Computed values

HSE06 hybrid DFT run on Pr₂SiO₄CN₂ (space group P1̄, no. 2) (remark: 4f levels left out) finished: calculated band-gap energy = 5.10 eV
HSE06 hybrid DFT run on Ca₂SrAs₂ (space group P3̄m1, no. 164), (0001) in-plane biaxial strain of +1.2% finished: calculated band-gap energy = 2.12 eV
HSE06 hybrid DFT run on Re₂Yb₃O₁₀ (space group C2/m, no. 12) finished: calculated band-gap energy = 0.71 eV
r2SCAN+rVV10 run on C₁₂H₁₆MoO₇P (space group P1̄, no. 2) finished: calculated band-gap energy = 2.45 eV
GW (G₀W₀@r2SCAN) run on RuBaTeO₆ (space group P312, no. 149) finished: calculated band-gap energy = 1.80 eV
HSEsol run on BiF₂Cl(001) slab (space group Cmcm, no. 63), film thickness 14.3 Å finished: calculated band-gap energy = 4.42 eV
HSE06 hybrid DFT run on SBr₄ (sulfur tetrabromide) (space group Ama2, no. 40) finished: calculated band-gap energy = 2.64 eV
HSE06 hybrid DFT run on ZrSe₃ (zirconium triselenide) (space group P2₁/m, no. 11), at the r2SCAN+rVV10 geometry finished: calculated band-gap energy = 1.04 eV; vs experiment: optical gap = 1.25 eV (ZrSe3 type)
DFT-LDA run on YFeIn (space group C2/m), at 8 GPa finished: calculated band-gap energy = 0.00 eV
HSE06 hybrid DFT run on WNb₃O₈ (space group Pm3̄m, no. 221), under uniaxial strain of +0.8% in the [111] direction finished: calculated band-gap energy = 0.00 eV
r2SCAN meta-GGA run on La11Co5In (space group C2/m) finished: calculated band-gap energy = 0.00 eV
HSE06 hybrid DFT run on Ni₂Hf₂Mg(100) slab (space group P4/mbm, no. 127), film thickness 14.4 Å finished: calculated band-gap energy = 0.00 eV
r2SCAN meta-GGA run on RbLi2TeF (space group P4/mmm) finished: calculated band-gap energy = 2.11 eV
HSE06 hybrid DFT run on ordered Rb₀.₅Na₀.₅Mg₀.₅Cd₀.₅Bi (space group Pmm2, no. 25) finished: calculated band-gap energy = 0.17 eV
r2SCAN meta-GGA run on MgZn5CdO7 (space group Cm) finished: calculated band-gap energy = 1.12 eV
HSE06 hybrid DFT run on VMn₂S₄ (space group P1̄, no. 2) finished: calculated band-gap energy = 0.00 eV
HSE06 hybrid DFT run on Li2MnV(PO4)2F2 (space group P-1) finished: calculated band-gap energy = 2.50 eV
r2SCAN meta-GGA run on VZrAs₂ (space group P6₃mc, no. 186) (remark: not the ground state) finished: calculated band-gap energy = 0.00 eV
r2SCAN+rVV10 run on C₈H₁₀CdCl₂N₄ (space group Pc, no. 7) finished: calculated band-gap energy = 4.09 eV
HSE06 hybrid DFT run on AuAgPt₂Zr₈ (space group I4/mmm, no. 139), (100) in-plane biaxial strain of -0.8% finished: calculated band-gap energy = 0.00 eV
r2SCAN meta-GGA run on AgAu₃Pd₃(101̄0) slab (space group P6₃/m, no. 176), film thickness 12.9 Å finished: calculated band-gap energy = 0.00 eV
r2SCAN meta-GGA run on Zr₂GaSbSe₂ (space group P4̄m2, no. 115) finished: calculated band-gap energy = 0.00 eV
r2SCAN meta-GGA run on NiPd₂RhFe₄ (space group P4/mmm, no. 123) finished: calculated band-gap energy = 0.00 eV
HISS run on SrCu2O2 (space group I41/amd), on the r2SCAN structure finished: calculated band-gap energy = 3.76 eV; vs experiment: band gap = 3.3 eV